Computed values

We ran HISS on Sn$_{5}$Ge$_{3}$Si$_{4}$ (Pm) and found that its density of states within about 0.4 eV of the Fermi level is 0.023 states/eV per atom.

We ran HSE06 on N on O's site in BaMo4O8(PO4)2 (I-42m) (site 8i at 0.13 0.13 0.59) and found that its transition level above valence band (+1/0) is 0.76 eV, its transition level below conduction band (+1/0) is 2.45 eV, its transition level above valence band (0/-1) is 1.73 eV and its transition level below conduction band (0/-1) is 1.48 eV.

We ran r²SCANh on Ti$_{5}$Zr$_{3}$Bi$_{8}$O$_{28}$ (P1) and found that its computed least direct gap is 3.90 eV, its computed band gap with spin-orbit coupling is 3.50 eV, its density is 7.28 g/cm³ and its energy above competing phases is 26 meV/atom.

When InGa4N5 (Imm2) is calculated with GGA-PBEsol, the computed smallest direct gap is 0.981 eV. Experimentally, InGa4N5 (alloy, P63mc) has a band gap of 2.58 eV (film, 51 nm, band-edge photoluminescence peak).

We ran r²SCAN+rVV10 on Ca$_{2}$GeTe$_{4}$ (Pnma) and found that its electron effective mass is 0.68 electron masses.

We ran phonons at Γ and the response to a field (r²SCAN) on stannite CdCu$_{2}$SiTe$_{4}$ (temperature: 900, bands: hse06, carriers: electrons, doping: 19) and found that its static permittivity, as AMSET was given it is 12.7 and its polar phonon's effective energy is 19 meV.

We ran r²SCAN on InPt$_{2}$Se$_{3}$ (P-3m1) and found that its shear modulus is 27.3 GPa, its Young's modulus is 69.7 GPa, its Poisson ratio is 0.27, its density is 9.47 g/cm³, its hydrostatic bulk modulus is 45.4 GPa and its universal anisotropy index is 1.9.

We ran r²SCAN on TiLi$_{2}$F$_{6}$ (P4$_{2}$/mnm) (300 K) and found that its frequency below which heat is carried (50%) is 87 cm-1 and its frequency below which heat is carried (90%) is 270 cm-1.

We ran r²SCAN + SOC on BeHg$_{2}$Te$_{3}$ (Cmc2$_{1}$) (remark: The undoped crystal's own electrons and holes change the coefficient by 10 μV/K or more up to 10¹⁸ per cm³ at 900 K, and the second set's often at heavier doping and lower temperature too. Those values hang on the gap, and on giving electrons and holes the same relaxation time. r2SCAN usually makes a gap too narrow. HSE06 gives these bands a gap of 0.93 eV) and found that its undoped Seebeck coefficient with scattering by density of states (300 K) is -966 μV/K, its undoped Seebeck coefficient with scattering by density of states (600 K) is -498 μV/K and its undoped Seebeck coefficient with scattering by density of states (900 K) is -332 μV/K.

We ran r²SCAN on CrAgTeO$_{6}$ (Cc) (300 K) and found that its frequency below which heat is carried in 100 nm grains (50%) is 74 cm-1 and its frequency below which heat is carried in 100 nm grains (90%) is 193 cm-1.

We ran r²SCAN with HSE06 band edges on a missing phosphorus atom (VP) in ordered AlAs$_{0.5}$P$_{0.5}$ (P-4m2) (remark: further charges may be stable) and found that its emission width at 300 K (hole capture at charge 0) is 0.42 eV.

We ran r²SCAN on SnFeMg$_{14}$ (Amm2) and found that its sizes of spin moments (with spin-orbit coupling, Fe) is 3.08 μB.